crystal; symmetry; method; London length λ_L [nm]; coherence length [nm]; γ (with electron-phonon mass enhancement) [mJ/(K² mol of formula units)]; DOS at E_F summed over both spin channels [per eV per atom]; ω_p [eV]; RMS Fermi speed [×10⁶ m/s]; lab value
Mo; Im-3m; r2SCAN; 27; 1300; 1.8; 0.54; 8.7; 0.91; Sommerfeld coefficient = 1.84 mJ/(mol K²), plasma energy = 7.46 eV (by Drude fit to optical constants)